Calculated properties

formula & space group & case & theory & remark & result & experiment \\
\hline
LaY$_{2}$S$_{3}$ & #164 & - & r²SCAN & - & bulk modulus 93 GPa & - \\
Cu3Ga3SiSe8 & P-4 & F on Se's site, site 4h at 0.25 0.25 0.39 & r2SCAN with HSE06 band edges & - & zero phonon line (hole capture at charge 0) 1.24 eV; relaxation energy (hole capture at charge 0) 0.50 eV; mean phonon energy (hole capture at charge 0) 14 meV; lower bound on the Huang Rhys factor (hole capture at charge 0) 35.8; classical barrier to nonradiative capture (hole capture at charge 0) 0.28 eV; emission peak if radiative (hole capture at charge 0) 0.75 eV & - \\
RbNiAsF6 & P3 & - & r2SCAN+U & - & hole mass (in the ab plane) 9.1 m_e & - \\
α-Al$_{2}$O$_{3}$ & #167 & (H$_\text{i}$ + O$_\text{i}$) complex & HSE06 & the host may rearrange around H_i–O_i(+3) & net spin moment (charge +3) 0 μB & - \\
Tb(SeO$_{3}$)Cl & #62 & - & r²SCAN & - & hole Frohlich coupling 7.38; mean longitudinal polar phonon 43 meV & - \\
Mg(O$_{2}$)F$_{2}$ & #12 & - & r2SCAN+rVV10 & - & field gradient Vzz (Mg) 1.43 ×10²¹ V/m²; field gradient's asymmetry (Mg) 0.05; quadrupole coupling size (Mg) 6.89 MHz; highest NQR line (Mg) 2.07 MHz; field gradient Vzz (O) 14.3 ×10²¹ V/m²; field gradient's asymmetry (O) 0.03 & - \\
Sc2NiPd & P4/mmm & - & r²SCAN & - & quadrupole coupling size (Ni) 2.81 MHz; highest NQR line (Ni) 1.40 MHz; field gradient Vzz (Pd) -1.51 ×10²¹ V/m²; field gradient's asymmetry (Pd) 0.00; quadrupole coupling size (Pd) 24.1 MHz; highest NQR line (Pd) 7.23 MHz & - \\
cubic ZrO$_{2}$(110) with a Tm$_{2}$O$_{3}$(110) overlayer & - & - & r2SCAN+rVV10 & - & work of separation 3.36 J/m²; shortest distance across 2.09 Å; interface dipole -0.73 eV & - \\
LiNiO2 & C2/m & - & r2SCAN+U & - & mean phonon frequency (Li) 339 cm-1; mean phonon frequency (Ni) 307 cm-1; mean phonon frequency (O) 442 cm-1 & - \\
BaAg$_{2}$Zn & #166 & - & r²SCAN & - & width of hyperbolic range 0.00 eV; mean interband ε2 from 800 to 2500 nm 31 & - \\
CsBiSe$_{2}$ & #166 & - & r2SCAN+rVV10 & - & volume 34 Å³/atom & - \\
Ag$_{2}$Ni$_{2}$AsO$_{6}$ & #12 & - & HSE06 & - & sizes of the largest moments within atomic spheres (Ni) 1.57 μB; sizes of the largest moments within atomic spheres (Ag) 0.11 μB & - \\
KAsSe$_{2}$ & #9 & geometry from r2SCAN plus rVV10 nonlocal correlation & HSE06 with spin-orbit coupling & - & calculated least direct gap 2.33 eV & - \\
YAlS$_{3}$ & #62 & hole-type charge carriers & r2SCAN with spin–orbit coupling & - & highest power factor over relaxation time (300 K) 6.5 ×10¹⁰ W/(m K² s); highest power factor over relaxation time (600 K) 20 ×10¹⁰ W/(m K² s); highest power factor over relaxation time (900 K) 32 ×10¹⁰ W/(m K² s) & - \\
ordered CdSe$_{0.5}$S$_{0.5}$ & #122 & temperature: 300, bands: hse06, carriers: electrons, doping: 19 & strained cells' stresses (r2SCAN+rVV10) & - & longitudinal modulus, as AMSET was given it 79 GPa & - \\
Zr$_{3}$Ni$_{4}$Ge$_{4}$ & #71 & hole-type charge carriers & HSE06 with spin–orbit coupling & - & Seebeck coefficient at 600 K (doping 1e+18 per cm³) 19 μV/K; Seebeck coefficient at 600 K (doping 1e+19 per cm³) 19 μV/K; Seebeck coefficient at 600 K (doping 1e+20 per cm³) 20 μV/K; Seebeck coefficient at 600 K (doping 1e+21 per cm³) 27 μV/K & - \\
Ti$_{3}$GeO$_{8}$ & #21 & point defect Al$_\text{Ti}$, Wyck. 4k, x/a = 0.25, y/b = 0.25, z/c = 0.75 & r2SCAN with HSE06 band edges & - & unpaired electrons (charge +2) 1; unpaired electrons (charge +1) 0.00; unpaired electrons (charge -1) 0.00 & - \\
Ag$_{6}$CoF$_{12}$(11$\bar{2}$0) slab & #148 & top layer Ag, then F & r²SCAN & - & work function 6.5 eV & - \\
MnGa$_{2}$BiO$_{8}$ & #65 & - & GGA-PBEsol & - & lowest optical phonon at the zone centre (negative if imaginary) 89.58 cm⁻¹ & - \\
TiS & #194 & -1.6% biaxial strain parallel to (10$\bar{1}$0) & HSE06 & - & volume 14 Å³/atom & unstrained TiS (P63/mmc): volume = 15.18 Å³/atom (diffraction) \\
PtZn2Al & P63/mmc & - & GGA-PBEsol & - & bulk modulus 137 GPa & - \\
ScTaO4 & Cmc21 & - & r²SCAN & - & lowest optical phonon at the zone centre (negative if imaginary) 48.15 cm⁻¹; mean electronic relative permittivity 4.544; long-wavelength refractive index (mean over directions) 2.132 & - \\
KVO2(SO4)·3H2O & P21 & (001) surface, ending in OH over O, from the bulk band edges & HSE06 & - & surface electron affinity 3.8 eV & - \\
MgP2O6 & C2/c & C on O's site, site 8f at 0.08 0.11 0.15 & r2SCAN with HSE06 band edges & - & transition level above valence band (-1/-2) 5.71 eV; transition level below conduction band (-1/-2) 2.03 eV & - \\
Cs$_{3}$Te$_{2}$Se$_{2}$ & #2 & - & OFR2 & - & calculated band gap 0.0 eV & - \\
TbCoSn & Pnma & - & r²SCAN & - & mean Bader basin volume (Tb) 18.3 Å³; mean Bader basin volume (Co) 17.7 Å³; mean Bader basin volume (Sn) 27.4 Å³ & - \\
TiOBr & Pmmn & - & r²SCAN & - & least plasma energy over polarisations 0.24 eV; ratio of the second-greatest to the greatest of the three principal plasma energies 0.47; share of sunlight that a flat surface absorbs 61 %; transmittance of daylight through a film 10 nm thick 76 %; plasmonic quality −ε1/ε2 at 633 nm 0.00; reflectance at 633 nm 48 % & - \\
La2Y2Ge2O & I4/mmm & - & GGA-PBEsol & - & resistivity at 300 K 159 μΩ cm & - \\
NdMoO$_{4}$Br & #2 & point defect Mn$_\text{Mo}$, 2i site at (0.23, 0.82, 0.13) & r2SCAN with HSE06 band edges & 4f levels left out & transition level above valence band (0/-1) 0.91 eV; transition level below conduction band (0/-1) 2.16 eV; transition level above valence band (-1/-2) 2.74 eV; transition level below conduction band (-1/-2) 0.33 eV & - \\
2H-VTe2 & P63/mmc & on the lattice of MoTe2 & HSE03 & - & largest spin moment on one atom 1.420 μB & - \\
Ba$_{2}$CuO$_{2}$F$_{2}$ & #139 & - & SevenNet-l3i5 (machine-learned potential) & - & lowest optical phonon at the zone centre (negative if imaginary) 81.66 cm⁻¹ & - \\
BaMg2In3 & Cmcm & - & r²SCAN & - & unscreened plasma energy of free electrons 3.73 eV; least unscreened plasma energy over polarisations 3.00 eV; lowest plasmon 10.36 eV; plasmonic quality −ε1/ε2 at 633 nm 0.38; sunlight absorbed by an opaque piece 34 %; daylight through a 10 nm film 18 % & - \\